Calculated properties

- orthorhombic VF4 (#55): r2SCAN+U+rVV10 volume per atom 12.1 Å³ per atom [experiment: VF4 (P21/c): volume = 12.83 Å³/atom (diffraction)]